DFT results

r2SCAN gives the (011) facet of Ba3AlO4F in Pnma (F termination above Ba) a surface formation energy of 0.6 J/m^2. r2SCAN gives Fe3NiP4 in Pm (remark: metallic, and in good metals electrons carry most of the heat) a bulk-to-shear modulus ratio of 1.31, a speed of longitudinal sound waves of 7.21 km s⁻¹, a sound velocity v_T (shear mode) of 4.44 km s⁻¹, an average acoustic velocity of 4.90 km s⁻¹, a θ_Debye of 645 K and a minimum phonon thermal conductivity of 1.8 W/(m·K). r2SCAN gives CaMoN2 in P6_3/mmc a ρ of 6.07 g/cc and a cohesive energy per atom of 5.41 eV atom⁻¹. HSE06 predicts that Ca3GeO in Imma has a calculated lowest direct band-gap energy E_dir of 0.616 eV. When it is measured, the band gap is 0.8 eV (powder, diffuse reflectance). r2SCAN predicts that Li3Ta8Ir8Al3Sn5 in Cm has a net magnetization of 0.0 μ_B/atom. r2SCAN predicts that Ba2Hf3S8 in C2/m has a hole effective mass m_h* harmonically averaged over directions of 1.520 m₀ and a maximum zone-centre vibrational frequency of the computational cell of 356.4 cm^-1. r2SCAN+rVV10 gives tin thiohypodiphosphate (Sn2P2S6) in P-31m (nonmagnetic calculation) a calculated energy band gap of 0.8 eV. PBEsol predicts that HgIn2TeSe3 in Cm has a V/N of 30 Å³ per atom. r2SCAN + SOC gives holes in Ca2Ga2Se2S3 in P-3m1 a Seebeck coefficient α for a doping density of 1e+18/cm³ at 300 K of 531 uV/K, a Seebeck coefficient α for a doping density of 1e+19/cm³ at 300 K of 336 uV/K, a Seebeck coefficient α for a doping density of 1e+20/cm³ at 300 K of 165 uV/K and a Seebeck coefficient α for a doping density of 1e+21/cm³ at 300 K of 36 uV/K. r2SCAN gives Mg3Co3Si8 in F-43m an imaginary dielectric function ε_2 (interband only) at 3 eV of 21 and an imaginary dielectric function ε_2 (interband only) at 5 eV of 12. r2SCAN + SOC predicts that C18H11F in P2_1 has a hole-band spin splitting of 0.00 meV and a conduction-band spin splitting of 0.00 meV. r2SCAN gives Y2Pd2O7 in Fd-3m an E_form of -2.2 eV atom⁻¹.